First-principles data

Calculations on rhombohedral ScCr(BO3)2 in R-3, #148 with r2SCAN+U yield a volume of 9 Å³ per atom.
With r2SCAN+rVV10+SOC, we obtain for monoclinic C5RuSe5 in C2/c, #15 (2 GPa) a volume of 22 Å³ per atom.
With PET-OMat-S (machine-learned potential), we obtain for trigonal CaAl2Ge2O8 in P-3, #147 a volume of 14 Å³ per atom.
With r2SCAN+rVV10, we obtain for trigonal In5P18 in P3m1, #156 a volume of 21 Å³ per atom.
With r2SCAN meta-GGA, we obtain for orthorhombic Pt3In2Sn in Cmcm, #63 a volume of 20 Å³ per atom.
Calculations on tetragonal Mg2RhIr5B2 in P4/mbm, #127 with r2SCAN meta-GGA yield a volume of 13 Å³ per atom.
Calculations on Ca3SO6 in R-3 with HSE06 hybrid DFT yield a volume of 11 Å³ per atom.
Calculations on tetragonal LiMg2GaTe4 in I-42m, #121 with r2SCAN meta-GGA yield a volume of 32 Å³ per atom.
With r2SCAN meta-GGA, we obtain for W4Fe3 in P6/mmm a volume of 14 Å³ per atom.
Calculations on tetragonal TiTa2Sn in P4/mmm, #123 with r2SCAN meta-GGA yield a volume of 18 Å³ per atom.
With r2SCAN+U, we obtain for orthorhombic Y2AgNiO5 in Pna21, #33 a volume of 14 Å³ per atom.
Calculations on monoclinic Sr2CaWO6 in P21/c, #14 with vdW-DF3-opt2 yield a volume of 14 Å³ per atom. Experiment gives Sr2CaWO6 (P21/c) a volume of 13.84 Å³/atom (293 K, diffraction).
With r2SCAN meta-GGA, we obtain for monoclinic Na3Pd3IrO8 in C2/m, #12 a volume of 13 Å³ per atom.
Calculations on tetragonal HfNb5AlN7 in I4mm, #107 with MACE-MPA-0 (machine-learned potential) yield a volume of 11 Å³ per atom.
With r2SCAN+rVV10, we obtain for monoclinic Tl3Mg2SbTe6 in C2/m, #12 a volume of 30 Å³ per atom.
With r2SCAN meta-GGA, we obtain for orthorhombic MoCr2C in Cmcm, #63 a volume of 10 Å³ per atom.